Simulation summary

r²SCAN+rVV10 predicts that cerium iridium iodide (Ce3IrI3) (I4132, No. 214) has an energy above hull of 0.0 meV/atom, a cohesive energy of 4.88 eV/atom, a states at Fermi level of 0.19 per eV per atom, an unenhanced Sommerfeld coefficient of 3.08 mJ/(mol K²) and a density of 6.90 g/cm³.
r2SCAN gives Sc5HfN5 (C2/m) an energy above hull of 28 meV/atom, a cohesive energy of 6.56 eV/atom, a states at Fermi level of 0.28 per eV per atom, an unenhanced Sommerfeld coefficient of 7.3 mJ/(mol K²), a density of 5.71 g/cm³ and a formation energy with spin-orbit coupling of -1.970 eV/atom.
r²SCAN+rVV10 predicts that a-ZrO2-Y2O3-TiO2 (22.3 mol% TiO2 and 11.7 mol% Y2O3, balance ZrO2) (remark: a learned potential made the glass) has a vibrational entropy at 300 K of 2.26 k_B per atom and a zero-point energy of 68.1 meV/atom.
PBEsol+DMFT gives Cu2STe (P-4m2, No. 115) (+2.4% biaxial strain in the (100) plane, other dimensions held) an electronic heat capacity coefficient γ of 5.424 mJ/(mol K²).
r2SCAN predicts that nickel sulfide (Ni9S8) (Fm-3m, No. 225) has an energy above hull of 26 meV/atom, a cohesive energy of 4.30 eV/atom, a states at Fermi level of 0.74 per eV per atom, an unenhanced Sommerfeld coefficient of 29.6 mJ/(mol K²) and a density of 5.20 g/cm³. As measured, Ni9S8 (godlevskite, C222) has a density of 5.273 g/cm³ (calculated from X-ray cell).
r2SCAN gives the Hf-Zn-In compound Hf6Zn5In (Immm, No. 71) an energy above hull of 53 meV/atom, a cohesive energy of 4.19 eV/atom, a states at Fermi level of 0.52 per eV per atom, an unenhanced Sommerfeld coefficient of 14.6 mJ/(mol K²), a density of 11.42 g/cm³ and a formation energy with spin-orbit coupling of -0.197 eV/atom.
r2SCAN gives Ba3Ag2In9 (Immm) an energy above hull of 38 meV/atom, a cohesive energy of 2.85 eV/atom, a states at Fermi level of 0.28 per eV per atom, an unenhanced Sommerfeld coefficient of 9.1 mJ/(mol K²) and a density of 6.96 g/cm³.
r2SCAN gives Pt-alloyed Ni3Al (Pt site fraction 6/15 on the Ni sublattice) a volume change on forming from the elements of -5.33 %, a heat of formation of -0.610 eV/atom and an energy above competing phases of -0.029 eV/atom.
r2SCAN gives ZnMnGa4S8 (P-4) a vibrational entropy (50 K) of 39 J/(mol K), a vibrational entropy (100 K) of 122 J/(mol K), a vibrational entropy (200 K) of 279 J/(mol K), a vibrational entropy (298 K) of 396 J/(mol K), a vibrational entropy (600 K) of 624 J/(mol K) and a vibrational entropy (1000 K) of 799 J/(mol K).
PBEsol+DMFT gives niobium chromium carbide (Nb3CrC4) (Pm-3m, No. 221) (-2% biaxial strain in the (001) plane) an electronic heat capacity coefficient γ of 27.680 mJ/(mol K²).
r2SCAN gives the Mg-In-Sn compound Mg8In3Sn2 (Cmmm, No. 65) an energy above hull of 64 meV/atom, a cohesive energy of 2.24 eV/atom, a states at Fermi level of 0.25 per eV per atom, an unenhanced Sommerfeld coefficient of 7.5 mJ/(mol K²), a density of 3.95 g/cm³ and a formation energy with spin-orbit coupling of -0.131 eV/atom.
r2SCAN gives the Ta-Pt compound TaPt3 (P21/m, No. 11) an energy above hull of 0.0 meV/atom, a cohesive energy of 7.02 eV/atom, a states at Fermi level of 0.32 per eV per atom, an unenhanced Sommerfeld coefficient of 3.04 mJ/(mol K²), a density of 20.4 g/cm³ and a formation energy with spin-orbit coupling of -0.750 eV/atom.
PBEsol+DMFT gives delafossite PdCoO2 (R-3m) (+1.2% shear strain between [11-20] and [1-100]) an electronic heat capacity coefficient γ of 1.412 mJ/(mol K²). Experimentally, unstrained PdCoO2 (R-3m) has a Sommerfeld coefficient of 1.28 mJ/(mol K²).
r²SCAN+rVV10 gives La2AlSiBr2 (P3m1, No. 156) an energy above hull of 0.0 meV/atom, a cohesive energy of 4.78 eV/atom, a states at Fermi level of 0.23 per eV per atom, an unenhanced Sommerfeld coefficient of 3.30 mJ/(mol K²) and a density of 4.77 g/cm³.
r²SCAN, harmonic, at constant volume predicts that eta-Zr3Zn3O has a harmonic heat capacity at 298 K by r2SCAN of 161.0 J/(mol K).
r2SCAN gives Li6Si2O7 (lithium pyrosilicate) (P-421m, No. 113) a vibrational entropy (50 K) of 6 J/(mol K), a vibrational entropy (100 K) of 36 J/(mol K), a vibrational entropy (200 K) of 123 J/(mol K), a vibrational entropy (298 K) of 210 J/(mol K), a vibrational entropy (600 K) of 417 J/(mol K) and a vibrational entropy (1000 K) of 594 J/(mol K).
r2SCAN gives the Fe-Rh-In compound FeRh5In4 (P4/mmm, No. 123) an energy above hull of 5 meV/atom, a cohesive energy of 4.60 eV/atom, a states at Fermi level of 0.35 per eV per atom, an unenhanced Sommerfeld coefficient of 8.2 mJ/(mol K²) and a density of 10.79 g/cm³.
PBEsol+DMFT predicts that the Co-Pt-Ir-Al compound Co2Pt2IrAl (P4mm, No. 99) (on the lattice of Co2Pt2NiAl) has an electronic heat capacity coefficient γ of 73.56 mJ/(mol K²).
r2SCAN gives zinc indium aluminum sulfide (ZnInAlS4) (I-4, No. 82) a vibrational entropy (50 K) of 21.7 J/(mol K), a vibrational entropy (100 K) of 64.4 J/(mol K), a vibrational entropy (200 K) of 140.7 J/(mol K), a vibrational entropy (298 K) of 198.1 J/(mol K), a vibrational entropy (600 K) of 312.2 J/(mol K) and a vibrational entropy (1000 K) of 399.7 J/(mol K).
first-order quasi-harmonic phonons in HSE06 (with r²SCAN's k-mesh correction) gives zinc-blende AlAs (F-43m) a Reuss bulk modulus at 300 K by HSE06 of 74.2 GPa, a mean linear thermal expansion from 300 to 1000 K by HSE06 of 4.8 10⁻⁶/K, a mean linear thermal expansion at 300 K by HSE06 of 4.0 10⁻⁶/K, a mean Grüneisen parameter at 300 K by HSE06 of 0.57, a heat capacity at constant pressure at 300 K by HSE06 of 44.0 J/(mol K) and a thermal pressure coefficient at 300 K by HSE06 of 0.91 MPa/K. When it is measured, the bulk modulus is 77 GPa (zincblende), the linear thermal expansion coefficient is 5.2 10⁻⁶/K (sphalerite, 300 to 1100 K, mean, from lattice parameter data), the Grüneisen parameter is 0.66 (high-temperature value, thermal expansion) and the heat capacity is 45.8 J/(mol K) (cubic, 300 K).
PBEsol+DMFT gives strontium platinum cobalt silicide (Sr2PtCoSi2) (P-4m2, No. 115) (-1.6% biaxial strain in the (001) plane) an electronic heat capacity coefficient γ of 6.078 mJ/(mol K²).
r²SCAN, harmonic, at constant volume predicts that CaPtO3 (Cmcm) (element: Ca) has a harmonic heat capacity at 298 K by r2SCAN of 94.0 J/(mol K).
r²SCAN+rVV10 gives strontium arsenide (SrAs2) (Imma, No. 74) an energy above hull of 112 meV/atom, a cohesive energy of 3.52 eV/atom, a states at Fermi level of 0.24 per eV per atom, an unenhanced Sommerfeld coefficient of 1.68 mJ/(mol K²) and a density of 5.01 g/cm³.
r2SCAN gives the Ba-Mg-In compound Ba2Mg3In5 (P-4m2, No. 115) an energy above hull of 94 meV/atom, a cohesive energy of 2.49 eV/atom, a states at Fermi level of 0.45 per eV per atom, an unenhanced Sommerfeld coefficient of 10.5 mJ/(mol K²) and a density of 5.08 g/cm³.